Computed values

Formula & Symmetry & experimental value & Theory & Bulk modulus K [GPa] \\
\hline
yttrium niobium oxide YNb$_{3}$O$_{6}$ & No. 8 & - & r2SCAN & 123 \\
zirconium niobium aluminum carbide ZrNb$_{2}$AlC$_{2}$ & No. 194 & - & r2SCAN & 194 \\
Li$_{2}$ZnSiS$_{4}$ & No. 31 & - & PBEsol & 47 \\
yttrium scandium silicide Y$_{5}$Sc$_{5}$Si$_{6}$ & No. 38 & - & r2SCAN & 83 \\
magnesium titanium oxide MgTi$_{4}$O$_{8}$ & No. 216 & - & r2SCAN+U & 127 \\
C15 ZrFe2 & Fd-3m & bulk modulus 148.2 GPa (C15 Laves, polycrystal, corrected for porosity, ultrasonic pulse-echo) & PBEsol & 175 \\
intermetallic YNi$_{2}$Sn$_{2}$ & No. 12 & - & r2SCAN & 102 \\
La4InSnGe4 & P4/m & - & PET-OMat-S (machine-learned potential) & 57 \\
Mg2TiO3 & R-3m & - & r2SCAN & 194 \\
intermetallic TaFe$_{4}$Pt & No. 216 & - & r2SCAN & 215 \\
intermetallic Pd$_{5}$Pt & No. 12 & - & r2SCAN & 197 \\
intermetallic V$_{2}$RuRh & No. 38 & - & r2SCAN & 245 \\
tetragonal MgAg2SiTe4 & I-4 & - & HSE06 & 41 \\
LaAuO & R-3m & - & r2SCAN & 86 \\
intermetallic LaIr$_{3}$ & No. 166 & - & r2SCAN & 197 \\
Rb2NaLiSe2 & P-4m2 & - & PET-MAD-S 1.6 (machine-learned potential) & 23 \\
lanthanum ruthenium silver carbide La$_{8}$RuAg$_{2}$C & No. 2 & - & r2SCAN & 37 \\
intermetallic Sr$_{3}$CaZn$_{2}$ & No. 123 & - & PBEsol & 22 \\
PrAuSbAs & P4/nmm & - & r2SCAN & 82 \\
potassium palladium oxide K$_{2}$PdO$_{2}$ & No. 71 & - & PBEsol & 62 \\
intermetallic Sc$_{4}$MgNi$_{5}$ & No. 123 & - & r2SCAN & 110 \\
intermetallic ScNiIrZn & No. 47 & - & r2SCAN & 168 \\
PtAs2 & Pa-3 & bulk modulus 224 GPa (cubic pyrite, powder, synchrotron X-ray diffraction in diamond anvil cell) & r2SCAN & 153 \\
InGeTe & R-3m & - & r2SCAN+rVV10 & 29 \\